AgCNS (Cm)
functional: HSE
computed electronic band gap: 3.4 eV
lab value: AgCNS (C2/c): band gap 3.4 eV (powder, nanostructure, diffuse reflectance)